| Compound | Space group | Case | Method | Remark | Calculated minimum direct band gap [eV] | expt. |
|---|---|---|---|---|---|---|
| 3C-SiC | F-43m | shear strain of +3.6% between the [001] and [110] directions | GW (G0W0@PBE) | - | 5.341 | unstrained SiC (3C, F-43m): smallest direct gap = 6.0 eV (298 K) |
| β-tridymite SiO2 | - | - | HSE06@PBE | - | 7.138 | SiO2 (P42/mnm): optical gap = 8.75 eV (single crystal, 290 K, optical absorption threshold) |
| fluorite-type SrCl2 | - | biaxially strained by -0.5% in the (110) plane | PBE0@PBE | - | 7.599 | unstrained SrCl2 (Fm-3m): band gap = 7.5 eV (Cl K and L2) |
| double perovskite TiLa2MgO6 | - | under 12 GPa pressure | DFT-HSE06 | - | 4.979 | - |
| CaAl2C2 | P-3m1 | - | DFT (LDA) | - | 1.866 | - |
| rhombohedral perovskite CsGeBr3 | - | biaxially strained by -1% in the (0001) plane | WC | - | 1.472 | - |
| FeSbI | Pmn21 | - | GW (G0W0@PBEsol) | - | 0.789 | - |
| Al2GaP2Sb | P3m1 | - | DFT-PBEsol | doubtful: the gap is so narrow that the bands may be crossed or inverted | 0.560 | - |
| GeSb2Te4 | - | sheet, two layers, turned 180°, Te over Te | DFT-PBE | doubtful: the gap is so narrow that the bands may be crossed or inverted | 0.211 | - |
| GaN | - | under 12 GPa pressure | GW (G0W0@PBE) | - | 3.546 | GaN (2H, P63mc) at ambient pressure: band gap = 3.4 eV |
| zinc-blende BeS | F-43m | under 12 GPa pressure | GW (G0W0@PBE) | - | 7.251 | - |
| LuGaO3 | R3 | - | HSE06@PBE | - | 5.157 | - |
| Zr2N2S | P-3m1 | +1% biaxial strain in the (0001) plane | mBJ | - | 2.206 | - |
| LiF | - | - | revPBE | - | 9.322 | band gap = 14.2 eV (bulk) |
| GaInSeTe | - | free-standing 2D crystal, bilayer, 0° twist, Se at the hollow site | HSE06@PBE | - | 1.700 | - |
| CdRb2Se2O6 | R-3m | - | DFT-r2SCAN | - | 4.747 | band gap = 4.75 eV (powder, UV-vis diffuse reflectance) |
| zinc-blende SnC | - | - | DFT (LDA) | - | 0.978 | - |
| GaAs | - | -4.5% biaxial strain parallel to (001), zero out-of-plane strain | GW (G0W0@PBE) | - | 2.054 | unstrained GaAs (F-43m): band gap = 1.42 eV (300 K, bulk) |
| LiRhO2 | R-3m | on the lattice of LiCoO2 | DFT-PBEsol | doubtful | 1.608 | - |
| 2H-CuGaO2 | P63/mmc | - | LDA (VWN) | - | 1.664 | CuGaO2 (Pna21): band gap = 1.47 eV (powder, diffuse reflectance absorption edge) |
| ZrSiC2 | R3m | (11-20) slab, 6.6 Å slab | optB88-vdW | - | 0.852 | - |
| Zn5Mg3O8 | P3m1 | P3m1-ordered, unlike-pair fraction 25% | DFT-PBEsol | - | 1.274 | - |
| antifluorite Li2Se | - | biaxially strained by +1.5% in the (001) plane | HSE06@PBE | - | 4.265 | - |
| rock-salt CsF | - | under 1 GPa pressure | GW (G0W0@PBE) | - | 8.471 | - |